{"compound": "Mg4ZnIn5", "space_group": "P-1", "method": "r2SCAN meta-GGA", "energy above hull [meV/atom]": 50, "cohesive energy [eV/atom]": 2.11, "states at Fermi level [per eV per atom]": 0.34, "unenhanced Sommerfeld coefficient [mJ/(mol K²)]": 7.9, "density [g/cm³]": 5.50}
{"compound": "Sr₂Zn₂Si₃", "space_group": "Cmcm, no. 63", "method": "r2SCAN meta-GGA", "energy above hull [meV/atom]": 98, "cohesive energy [eV/atom]": 3.30, "states at Fermi level [per eV per atom]": 0.23, "unenhanced Sommerfeld coefficient [mJ/(mol K²)]": 3.78, "density [g/cm³]": 4.38}
{"compound": "Sc₄AgAl₃", "space_group": "I4/mmm, no. 139", "method": "r2SCAN meta-GGA", "energy above hull [meV/atom]": 9, "cohesive energy [eV/atom]": 4.14, "states at Fermi level [per eV per atom]": 0.60, "unenhanced Sommerfeld coefficient [mJ/(mol K²)]": 11.28, "density [g/cm³]": 3.90}
{"compound": "Nb₆VIn", "space_group": "Pm3̄, no. 200", "method": "r2SCAN meta-GGA", "energy above hull [meV/atom]": 21, "cohesive energy [eV/atom]": 5.75, "states at Fermi level [per eV per atom]": 0.87, "unenhanced Sommerfeld coefficient [mJ/(mol K²)]": 16.40, "density [g/cm³]": 8.35}
{"compound": "Ca₃MgS₄", "space_group": "P4/mmm, no. 123", "method": "r2SCAN meta-GGA", "vibrational entropy (50 K) [J/(mol K)]": 15.2, "vibrational entropy (100 K) [J/(mol K)]": 64.0, "vibrational entropy (200 K) [J/(mol K)]": 160.8, "vibrational entropy (298 K) [J/(mol K)]": 231.2, "vibrational entropy (600 K) [J/(mol K)]": 364.0, "vibrational entropy (1000 K) [J/(mol K)]": 464.8}
{"compound": "V4Cr2N3", "space_group": "C2", "method": "PBEsol+DMFT", "electronic heat capacity coefficient γ [mJ/(mol K²)]": 26.658}
{"compound": "HfV3N4", "space_group": "Pm-3m", "method": "PBEsol+DMFT", "electronic heat capacity coefficient γ [mJ/(mol K²)]": 33.056}
{"compound": "B19 TiPt", "space_group": "Pmma, no. 51", "system": "+4.5% uniaxial strain along [001], other dimensions held", "method": "PBEsol+DMFT", "electronic heat capacity coefficient γ [mJ/(mol K²)]": 5.584}
{"compound": "In₂SnSiP₄", "space_group": "Fmm2, no. 42", "method": "r2SCAN meta-GGA", "isochoric heat capacity (50 K) [J/(mol K)]": 54.4, "isochoric heat capacity (100 K) [J/(mol K)]": 103.2, "isochoric heat capacity (200 K) [J/(mol K)]": 157.6, "isochoric heat capacity (298 K) [J/(mol K)]": 177.6, "isochoric heat capacity (600 K) [J/(mol K)]": 193.6, "isochoric heat capacity (1000 K) [J/(mol K)]": 197.6}
{"compound": "RaZnAm₂S₅", "space_group": "I4/mcm, no. 140", "method": "r2SCAN meta-GGA", "energy above hull [meV/atom]": 33, "cohesive energy [eV/atom]": 4.30, "states at Fermi level [per eV per atom]": 0.62, "unenhanced Sommerfeld coefficient [mJ/(mol K²)]": 13.14, "density [g/cm³]": 7.37, "formation energy with spin-orbit coupling [eV/atom]": -1.855}
{"compound": "AuSn₄ with cobalt occupying 1 out of 4 gold sites and lead occupying 6 out of 16 tin sites", "method": "r2SCAN meta-GGA", "volume change on forming from the elements [%]": -0.593, "heat of formation [eV/atom]": -0.0408, "energy above competing phases [eV/atom]": 0.037}
{"compound": "calcium monosilicide (CaSi)", "space_group": "Cmcm, no. 63", "method": "r2SCAN meta-GGA", "energy above hull [meV/atom]": 22, "cohesive energy [eV/atom]": 3.96, "states at Fermi level [per eV per atom]": 0.42, "unenhanced Sommerfeld coefficient [mJ/(mol K²)]": 1.96, "density [g/cm³]": 2.38, "experiment": "CaSi (orthorhombic, Cmcm): density 2.39 g/cm³ (298 K)"}
{"compound": "Nb₃Co₃N", "space_group": "Fd3̄m, no. 227", "method": "r2SCAN meta-GGA", "energy above hull [meV/atom]": 19, "cohesive energy [eV/atom]": 5.94, "states at Fermi level [per eV per atom]": 0.86, "unenhanced Sommerfeld coefficient [mJ/(mol K²)]": 14.21, "density [g/cm³]": 8.66}
{"compound": "Mn₅Ga₆", "space_group": "C2/m, no. 12", "method": "r2SCAN meta-GGA", "isochoric heat capacity (50 K) [J/(mol K)]": 73, "isochoric heat capacity (100 K) [J/(mol K)]": 177, "isochoric heat capacity (200 K) [J/(mol K)]": 243, "isochoric heat capacity (298 K) [J/(mol K)]": 260, "isochoric heat capacity (600 K) [J/(mol K)]": 271, "isochoric heat capacity (1000 K) [J/(mol K)]": 273}
{"compound": "CaPd₄In", "space_group": "F4̄3m, no. 216", "method": "r2SCAN meta-GGA", "energy above hull [meV/atom]": 75, "cohesive energy [eV/atom]": 4.05, "states at Fermi level [per eV per atom]": 0.44, "unenhanced Sommerfeld coefficient [mJ/(mol K²)]": 6.24, "density [g/cm³]": 8.91}
{"compound": "niobium phosphide (NbP)", "space_group": "P2₁/m, no. 11", "method": "PBEsol+DMFT", "electronic heat capacity coefficient γ [mJ/(mol K²)]": 2.620, "experiment": "NbP (I41md): Sommerfeld coefficient 0.15 mJ/(mol K²) (below 10 K, from the heat capacity, on a single crystal)"}
{"compound": "Sc₆PdIn₂", "space_group": "P6̄2m, no. 189", "method": "r2SCAN meta-GGA", "energy above hull [meV/atom]": 20, "cohesive energy [eV/atom]": 4.19, "states at Fermi level [per eV per atom]": 0.67, "unenhanced Sommerfeld coefficient [mJ/(mol K²)]": 14.13, "density [g/cm³]": 4.91}
{"compound": "MgCrSi", "space_group": "P4/nmm, no. 129", "system": "double counting: fixed, bands: r2scan, kelvin: 600", "method": "r2SCAN+DMFT at 600 K with a fixed double counting", "magnetic ions' share of the states at the poorer edge of the gap by DMFT, taken as 0 if there is no gap or a wide band sets it [%]": 0.00, "electronic heat capacity coefficient by DMFT [mJ/(mol K²)]": 12.9}
{"compound": "Zr2CoNiSb2", "space_group": "P-4m2", "method": "PBEsol+DMFT", "electronic heat capacity coefficient γ [mJ/(mol K²)]": 6.708}
{"compound": "RuFe₂ZnC", "space_group": "P4/mmm, no. 123", "system": "at 5 GPa", "method": "PBEsol+DMFT", "electronic heat capacity coefficient γ [mJ/(mol K²)]": 73.30}
{"compound": "NbMoSi", "space_group": "Pnma", "method": "r2SCAN meta-GGA", "energy above hull [meV/atom]": 56, "cohesive energy [eV/atom]": 6.11, "states at Fermi level [per eV per atom]": 0.67, "unenhanced Sommerfeld coefficient [mJ/(mol K²)]": 4.74, "density [g/cm³]": 7.76}
{"compound": "CuAu₇Ga₂Sb₂", "space_group": "I4/mmm, no. 139", "method": "r2SCAN meta-GGA", "energy above hull [meV/atom]": 75, "cohesive energy [eV/atom]": 3.25, "states at Fermi level [per eV per atom]": 0.35, "unenhanced Sommerfeld coefficient [mJ/(mol K²)]": 9.8, "density [g/cm³]": 12.22, "formation energy with spin-orbit coupling [eV/atom]": -0.044}
{"compound": "NiCuSb₂", "space_group": "P3̄m1, no. 164", "method": "PET-OMAD-S (machine-learned potential)", "entropy at 298.15 K [J/(mol K)]": 152.32}
{"compound": "Ba₂GaPbN", "space_group": "P2₁/m, no. 11", "method": "r2SCAN+rVV10, harmonic", "ratio of the lowest phonon gap's upper edge to its lower (1 if there is no gap) by r2SCAN": 1.3, "zero-point energy by r2SCAN [meV per atom]": 26.8, "vibrational entropy at 298 K by r2SCAN [J/(mol K)]": 210.0}
{"compound": "Fe₃B₂", "space_group": "P4/mbm, no. 127", "method": "r2SCAN meta-GGA", "energy above hull [meV/atom]": 0.0, "cohesive energy [eV/atom]": 5.53, "states at Fermi level [per eV per atom]": 0.43, "unenhanced Sommerfeld coefficient [mJ/(mol K²)]": 5.10, "density [g/cm³]": 7.11}
{"compound": "CaLaGaO₄", "space_group": "Pnma, no. 62", "method": "r2SCAN meta-GGA", "vibrational entropy (50 K) [J/(mol K)]": 9.8, "vibrational entropy (100 K) [J/(mol K)]": 37.8, "vibrational entropy (200 K) [J/(mol K)]": 99.4, "vibrational entropy (298 K) [J/(mol K)]": 151.2, "vibrational entropy (600 K) [J/(mol K)]": 259.7, "vibrational entropy (1000 K) [J/(mol K)]": 345.1}
{"compound": "Hf19C12Te5", "space_group": "P-62m", "method": "r2SCAN, harmonic", "ratio of the lowest phonon gap's upper edge to its lower (1 if there is no gap) by r2SCAN": 2.18, "zero-point energy by r2SCAN [meV per atom]": 51.3, "vibrational entropy at 298 K by r2SCAN [J/(mol K)]": 972}
{"compound": "a-Al₀.₅₆Si₀.₃P₀.₁₄O₁.₇₉", "method": "r2SCAN+rVV10", "remark": "a learned potential made the glass; the cells have voids", "vibrational entropy at 300 K [k_B per atom]": 1.67, "zero-point energy [meV/atom]": 98.7}
{"compound": "CaSmCuO3Cl", "space_group": "P4/nmm", "method": "r2SCAN meta-GGA", "vibrational entropy (50 K) [J/(mol K)]": 11.9, "vibrational entropy (100 K) [J/(mol K)]": 47.6, "vibrational entropy (200 K) [J/(mol K)]": 119.0, "vibrational entropy (298 K) [J/(mol K)]": 175.0, "vibrational entropy (600 K) [J/(mol K)]": 286.3, "vibrational entropy (1000 K) [J/(mol K)]": 373.1}
{"compound": "a-Ta₀.₈₄Ba₀.₁₆O₂.₂₆", "method": "r2SCAN+rVV10", "remark": "a learned potential made the glass", "vibrational entropy at 300 K [k_B per atom]": 2.62, "zero-point energy [meV/atom]": 68.7}
{"compound": "Rh₃Pt₂Cu", "space_group": "C2/m, no. 12", "method": "r2SCAN meta-GGA", "energy above hull [meV/atom]": 64, "cohesive energy [eV/atom]": 5.28, "states at Fermi level [per eV per atom]": 1.17, "unenhanced Sommerfeld coefficient [mJ/(mol K²)]": 16.50, "density [g/cm³]": 15.03, "formation energy with spin-orbit coupling [eV/atom]": -0.016}
{"compound": "Co", "space_group": "Fm-3m", "system": "(111) surface, 14.0 Å film", "method": "PBEsol+DMFT", "electronic heat capacity coefficient γ [mJ/(mol K²)]": 12.73}